Crystal & Space group & Case & Functional & Result & measured \\
\hline
Dy2RhAg & P4/mmm & - & r2SCAN & density 10.30 g/cm³; states at Fermi level 0.592 per eV per atom & - \\
NaCl-type LaP & - & uniaxially strained by -0.75% along [001] & r2SCAN & volume 28 Å³ per atom & unstrained LaP (Fm-3m): volume 27.18 Å³/atom (diffraction) \\
Ruddlesden–Popper Sr2FeO3F & - & - & r2SCAN & net moment per magnetic atom with spins free to turn 0.00 μB & - \\
Fr2ThI4Br2 & C2/m, monoclinic & spin polarisation off & r2SCAN+rVV10 & formation energy -1.8 eV per atom & - \\
BaCuSi & P-6m2, hexagonal & - & anisotropic Eliashberg theory in PBEsol & superconducting temperature by anisotropic Eliashberg theory 1.7 K & - \\
Cs2VS3 & Cmcm, orthorhombic & - & r2SCAN+rVV10 & calculated band gap 1.0 eV & - \\
CaCuBi & P6_3mc, hexagonal & - & HSE06 & volume 25 Å³ per atom & - \\
Al2InN3 & P-3m1, trigonal & - & PBEsol & bulk modulus 229 GPa & - \\
HfTaCN & P3m1, trigonal & with the lattice vectors of HfZrCN & r2SCAN & density of states within about 0.2 eV of the Fermi level 0.184 states/eV per atom; mean Fermi velocity 4.528 10⁵ m/s; Drude plasma energy (mean over directions) 3.232 eV; Drude plasma energy (in the basal plane) 2.687 eV; Drude plasma energy (along c) 4.111 eV; resistivity times mean free path, ρλ (mean over directions) 25.70 10⁻¹⁶ Ω m² & - \\
CaTiF5 & C2/c & - & HSE06 & calculated least direct gap 3.33 eV & - \\
LiMgPt3Zn & P3m1 & - & r2SCAN & net magnetic moment 0.0 μB per atom & - \\
NiPtAl2 & P4/mmm, tetragonal & - & r2SCAN & density 9.68 g/cm³; energy above competing phases 73 meV/atom; cohesive energy 5.20 eV/atom; states at Fermi level 0.40 per eV per atom & - \\
ZrFe6Ge6 & P6/mmm, hexagonal & - & r2SCAN & density 7.92 g/cm³; energy above competing phases -15 meV/atom; cohesive energy 4.59 eV/atom; states at Fermi level 0.19 per eV per atom & - \\
Ba5O4(O2) & Cm, monoclinic & - & r2SCAN & energy above competing phases 12 meV/atom & - \\
KFe4O7 & P312, trigonal & - & r2SCAN & density 4.05 g/cm³; cohesive energy 4.97 eV/atom; states at Fermi level 0.261 per eV per atom & - \\
NbMoTiVSi4 & Pmm2 & 2 + 2 superlattice & PBEsol & density 5.767 g/cm³; mean distance to the nearest neighbour 2.557 Å; lattice constant a 3.089 Å; lattice constant b 7.862 Å; lattice constant c 9.484 Å; mean distance from Nb to its 10 nearest neighbours 2.726 Å & - \\